Calculated properties

At the r2SCAN+rVV10 level, Ba6Pt2Au (P-31m) shows a volume of 46.0 Å³ per atom.
At the r2SCAN level, TiCoPd (C2/m) shows a volume of 13.9 Å³ per atom.
At the r2SCAN+rVV10 level, monoclinic C₆N₆O₃ (P2₁) shows a volume of 12.5 Å³ per atom.
According to PET-OMat-S (machine-learned potential), Ag5Ga3 (C2/m) has a volume of 17.7 Å³ per atom.
According to PBEsol, MoTiSiGe3 (C2) (-1.5% biaxial strain in the (010) plane) has a volume of 14.5 Å³ per atom.
According to PBEsol, tetragonal SrPtPb₆ (P4/mmm) has a volume of 30.9 Å³ per atom.
According to HSE06, monoclinic LaMoN₃ (C2/c) has a volume of 16.3 Å³ per atom.
At the r2SCAN level, orthorhombic Co₇CuAg₂ (Amm2) shows a volume of 12.6 Å³ per atom.
According to PBEsol, tetragonal Ti₂Fe (I4/mmm) ((110) in-plane biaxial strain of +0.5%) has a volume of 13.8 Å³ per atom.
At the PBEsol level, tetragonal Fr₂KScBr₂Cl₄ (I4/mmm) shows a volume of 33.8 Å³ per atom.
At the LAK level, AlB2N3 (Imm2) (-1.5% uniaxial strain along [010]) shows a volume of 7.3 Å³ per atom.
At the PET-MAD-S 1.6 (machine-learned potential) level, orthorhombic Hf₂Al (Cmcm) shows a volume of 19.8 Å³ per atom.
According to r2SCAN, triclinic CoIrSe₆ (P-1) has a volume of 19.7 Å³ per atom.
According to r2SCAN, tetragonal SrMn₂Ge (P4/nmm) has a volume of 21.9 Å³ per atom.
At the r2SCAN+rVV10 level, monoclinic Rb₂SrTaO₃N (Pc) shows a volume of 16.8 Å³ per atom.
According to r2SCAN, Sc2SnSe4 (C2/m) has a volume of 26.6 Å³ per atom.
According to r2SCAN, monoclinic Sc₅SiSeS₃ (Cm) has a volume of 18.8 Å³ per atom.
According to HSE06, tetragonal V₇Co (I4/mmm) has a volume of 12.5 Å³ per atom.
According to r2SCAN, monoclinic Bi₃S₄Cl (P2₁/m) has a volume of 33.0 Å³ per atom.
At the PET-OMAD-S (machine-learned potential) level, rhombohedral Zr₂Mn₃Ga (R-3m) (at p = 5 GPa) shows a volume of 13.9 Å³ per atom.
At the r2SCAN level, MgSiO3 (Fmmm) shows a volume of 15.9 Å³ per atom. In the lab, MgSiO3 (Pbca) shows a volume of 10.39 Å³/atom (diffraction).
At the PBEsol level, tetragonal BaCo₆As₂ (P4/mmm) ((001) in-plane biaxial strain of +2.4%) shows a volume of 15.0 Å³ per atom.
According to r2SCAN+rVV10, orthorhombic Ba₂AgBi₃ (Pmm2) has a volume of 36.6 Å³ per atom.
At the PBEsol level, hexagonal ScPtAl (P-62m) shows a volume of 17.2 Å³ per atom.